First-principles data

Within r²SCAN, harmonic, at constant volume, Bi2Ag3Rb2Cs in R3m (element: Rb) is found to have a harmonic heat capacity at 298 K by r2SCAN of 197.6 J/(mol K).
Au11Pd4K3 in P6/mmm (at: L) was studied in r²SCAN, harmonic, at constant volume, where its harmonic heat capacity at 298 K by r2SCAN equals 437 J/(mol K).
ZnLi2O2 in P-3m1 was studied in r²SCAN, harmonic, at constant volume, where its harmonic heat capacity at 298 K by r2SCAN equals 92.5 J/(mol K).
stannite Cu2HgGeS4 in I-42m was studied in r²SCAN, harmonic, at constant volume, where its harmonic heat capacity at 298 K by r2SCAN equals 182.4 J/(mol K).
Within r²SCAN, harmonic, at constant volume, AlYCaO4 in C2/m is found to have a harmonic heat capacity at 298 K by r2SCAN of 132.3 J/(mol K).
Within r²SCAN, harmonic, at constant volume, PdZnBi2O6 in P21/c is found to have a harmonic heat capacity at 298 K by r2SCAN of 206 J/(mol K).
Within r²SCAN+rVV10, harmonic, at constant volume, CsFrTe in P-62m is found to have a harmonic heat capacity at 298 K by r2SCAN of 74.4 J/(mol K).
Within r²SCAN, harmonic, at constant volume, SrCsAs in P4/nmm (element: Sr) is found to have a harmonic heat capacity at 298 K by r2SCAN of 73.5 J/(mol K).
OsTcWSc in F-43m was studied in r²SCAN, harmonic, at constant volume, where its harmonic heat capacity at 298 K by r2SCAN equals 92.0 J/(mol K).
perovskite NiCaH3 (at: R) was studied in r²SCAN, harmonic, at constant volume, where its harmonic heat capacity at 298 K by r2SCAN equals 63.5 J/(mol K).
Within r²SCAN, harmonic, at constant volume, TlLiO2 in I41/amd is found to have a harmonic heat capacity at 298 K by r2SCAN of 87.2 J/(mol K).
SnCs2I6 in Fm-3m (element: Cs) was studied in r²SCAN+rVV10, harmonic, at constant volume, where its harmonic heat capacity at 298 K by r2SCAN equals 221.4 J/(mol K).
MoVNaO6 in P3 was studied in r²SCAN, harmonic, at constant volume, where its harmonic heat capacity at 298 K by r2SCAN equals 163.8 J/(mol K).
Mg2SrN2 in P-3m1 was studied in r²SCAN, harmonic, at constant volume, where its harmonic heat capacity at 298 K by r2SCAN equals 100.5 J/(mol K).
Within r²SCAN, harmonic, at constant volume, PtYbGe in Pnma is found to have a harmonic heat capacity at 298 K by r2SCAN of 72.6 J/(mol K).
Be2La2O5 in C2/c was studied in r²SCAN, harmonic, at constant volume, where its harmonic heat capacity at 298 K by r2SCAN equals 160.2 J/(mol K).
Within r²SCAN, harmonic, at constant volume, NiTaB2 in Pnma (element: Ni) is found to have a harmonic heat capacity at 298 K by r2SCAN of 72.0 J/(mol K).
Within r²SCAN+rVV10, harmonic, at constant volume, Mo2Zr3S10 in P312 is found to have a harmonic heat capacity at 298 K by r2SCAN of 327 J/(mol K).
Sn2CuIrTi2 in I-42d (element: Sn) was studied in r²SCAN, harmonic, at constant volume, where its harmonic heat capacity at 298 K by r2SCAN equals 139.8 J/(mol K).
Within r²SCAN+rVV10, harmonic, at constant volume, half-Heusler LiMgSb in F-43m is found to have a harmonic heat capacity at 298 K by r2SCAN of 68.4 J/(mol K).
Within r²SCAN, harmonic, at constant volume, wurtzite AlN is found to have a harmonic heat capacity at 298 K by r2SCAN of 29.6 J/(mol K). Measurements on AlN (P63mc) find a heat capacity of 30.1 J/(mol K) (300 K).
Within r²SCAN, harmonic, at constant volume, UMgRa2O6 in Fm-3m is found to have a harmonic heat capacity at 298 K by r2SCAN of 211 J/(mol K).
Within r²SCAN+rVV10, harmonic, at constant volume, Sn2LiAs3O12 in Cmm2 (element: Sn) is found to have a harmonic heat capacity at 298 K by r2SCAN of 315 J/(mol K).
IrThSi in P63/mmc was studied in r²SCAN, harmonic, at constant volume, where its harmonic heat capacity at 298 K by r2SCAN equals 70.2 J/(mol K).